Simulation summary

| crystal | symmetry | case | method | average volume per atom [Å³/atom] | expt. |
|---|---|---|---|---|---|
| α-PbO2-type TiO2 | - | - | LDA | 10 | TiO2 (P42/mnm): volume = 10.39 Å³/atom (300 K, diffraction) |
| O6 Pd1 Pt2 Sr1 | Cmmm, no. 65 | +4.5% biaxial strain parallel to (100) | HSE | 13 | - |